Laboratory data

Task: give the experimental result for Lu5Si3 (P63/mcm, Z = 2, diffraction).
Answer: unit cell volume 357.7 Å³, or 22.35 Å³ per atom

Q: What unit cell volume has been measured for K2OsNCl5 (Pnma, Z = 4, diffraction)?
A: 893.6 Å³, or 24.82 Å³ per atom.

Task: give the experimental result for NpO2 (fluorite, Fm-3m, Z = 4).
Answer: unit cell volume 160.4 Å³, or 13.37 Å³ per atom

Task: give the experimental result for MnGa2Se4 (I-4, Z = 2, diffraction).
Answer: unit cell volume 346.7 Å³, or 24.76 Å³ per atom

Task: give the experimental result for Fe3B (body-centered tetragonal, Fe3P type, I-4, 32 atoms per cell).
Answer: unit cell volume 319.5 Å³, or 9.98 Å³ per atom

Task: give the experimental result for Mn2O3 (cubic, Ia-3, Z = 16, X-ray diffraction).
Answer: unit cell volume 828.2 Å³, or 10.35 Å³ per atom

Q: What unit cell volume has been measured for ZrNbP (Pnma, 12 atoms per cell, diffraction)?
A: 205 Å³, or 17.08 Å³ per atom.

Task: give the experimental result for RuN2 (Pnnm, Z = 2).
Answer: unit cell volume 53.89 Å³, or 8.98 Å³ per atom